Computed values

Compound & Symmetry & Theory & Volume per atom [Å³ per atom] & lab value \\
\hline
WO$_{3}$ (tungsten trioxide) & Cmcm & r²SCAN & 14 & WO3 (P21/c): volume = 13.24 Å³/atom (diffraction) \\
BTaO4 & F-43m & LDA+U & 18 & BTaO4 (I41/amd): volume = 8.82 Å³/atom (diffraction) \\
KMgBi & P4/nmm & SCAN & 34 & - \\
Hf$_{2}$CuSi & P2$_{1}$/m & r²SCAN & 17 & - \\
Ca$_{6}$SnSiO$_{2}$ & Fm$\bar{3}$m & SevenNet-l3i5 (machine-learned potential) & 22 & - \\
B33 nitinol & Cmcm & r²SCAN & 14 & TiNi (P21/m): volume = 13.68 Å³/atom (diffraction) \\
CeNi$_{9}$Si$_{4}$ & I4/mcm & r²SCAN & 12 & volume = 12.59 Å³/atom (diffraction) \\
WPd4Pt4 & I4/mmm & r²SCAN & 15 & - \\